Computed values

Q: What does r²SCAN give for tetragonal ScMg₂CSb (space group P4/mmm)?
A: The formation energy from the elements is -0.5 eV/atom.

Task: estimate the r²SCAN result for hexagonal Ge₄Mo₃N₉ (space group P6₃/mmc).
Answer: formation energy from the elements -0.3 eV/atom

Q: What does r2SCAN+D4 give for rhombohedral Sc₂SiCl₂ (space group R3̄m)?
A: The formation energy from the elements is -1.7 eV/atom.

Q: What does r2SCAN+U give for tetragonal SrLaFeMoO₆ (space group P4̄2c)?
A: The formation energy from the elements is -2.7 eV/atom.

Task: estimate the GGA-PBEsol result for monoclinic Pt₂GaSi (space group P2₁/m).
Answer: formation energy from the elements -0.7 eV/atom

Q: What does DFT-LDA give for Ba6ZrSe8 (space group Fm-3m) (remark: doubtful: it includes the strain energy of another functional's geometry)?
A: The formation energy from the elements is -1.9 eV/atom.

Experimentally, InP (F-43m) has a formation enthalpy of -75 kJ/mol (298 K, thermochemical tables).
Q: What does r2SCAN+rVV10 give for wurtzite InP (space group P6₃mc)?
A: The formation energy from the elements is -0.3 eV/atom.

Q: What does MACE-MPA-0 (machine-learned potential) give for Hf3Co8Au (space group R3m)?
A: The formation energy from the elements is -0.3 eV/atom.